* IrZr₂Sc (Immm, #71): r²SCAN mean ε2 over 800–2500 nm (interband only, no Drude term) 34
* Ga4PAsSb2 (I-4): LDA (remark: doubtful: it includes the strain energy of another functional's geometry) heat of formation -0.22 eV/atom
* AuSbAs (P213): r²SCAN (remark: metallic, and in good metals electrons carry most of the heat) bulk/shear modulus ratio 2.81, longitudinal wave speed cL 3.73 km s⁻¹, shear-wave speed cs 1.83 km s⁻¹, Debye sound velocity vD 2.06 km s⁻¹, Debye temperature 216 K, theoretical minimum κL 0.51 W m-1 K-1
* Zn3Ru2OsF18 (P3): SevenNet-0 (machine-learned potential) heat of formation -1.84 eV/atom
* Zn₃Ag₂Mg₂ (C2/m, #12): r²SCAN average net Bader charge per Mg atom 1.55 e, average net Bader charge per Ag atom -1.11 e, average net Bader charge per Zn atom -0.30 e
* MnSc₄Ge₈ (Pmm2, #25): r²SCAN PDOS(EF) of scandium 3d orbitals per eV per atom of Sc 0.56, PDOS(EF) of manganese 3d orbitals per eV per atom of Mn 0.81, PDOS(EF) of germanium 4s orbitals per eV per atom of Ge 0.028, PDOS(EF) of germanium 4p orbitals per eV per atom of Ge 0.23
* InScS₂ (R3m, #160), pressurized to 3 GPa: HSE06 relative volume change -5.262 %
* Fr2LiH3 (Cmcm): r2SCAN+rVV10 calculated direct band gap 3.17 eV, calculated band gap including spin-orbit coupling 3.11 eV, calculated lowest direct energy gap with spin–orbit effects 3.15 eV
* ZnMgSeS (R3m, #160): r2SCAN with spin–orbit coupling spin-orbit split-off energy 0.29 eV, valence-band spin-splitting energy 0.00 meV, spin splitting of the conduction band 0.00 meV, CB spin-splitting coefficient α 0.05 eV Å
* CuRhScSi₂ (I4̄m2, #119): r²SCAN (remark: metallic, and in good metals electrons carry most of the heat) electronic thermal conductivity κe at 300 K estimated using the Wiedemann-Franz law 31 W m-1 K-1, bulk/shear modulus ratio 2.60, longitudinal wave speed cL 6.20 km s⁻¹, shear-wave speed cs 3.13 km s⁻¹, Debye sound velocity vD 3.51 km s⁻¹, Debye temperature 424 K, theoretical minimum κL 1.1 W m-1 K-1
* BiSn₄Mg₂As₃ (Cm, #8): PBEsol volume 25.4 Å³ per atom
* 1T-TaTe₂ (P3̄m1, #164): optB88-vdW volume 27.8 Å³ per atom; vs experiment: TaTe2 (C2/m): volume 26.32 Å³/atom (diffraction)